{"formula": "FeGe2", "sg": "P4/mmm", "case": "spins ferromagnetic", "xc": "WC", "near-Fermi-level density of states (DOS, window half-width ≈ 0.4 eV) [states/eV per atom]": 0.560, "DOS spin polarization near E_F [%]": 16.47, "largest local spin magnetic moment μ_spin [μB]": 0.164, "measured": "FeGe2 (I4/mcm): ordered moment = 1.2 μB (for Fe)"}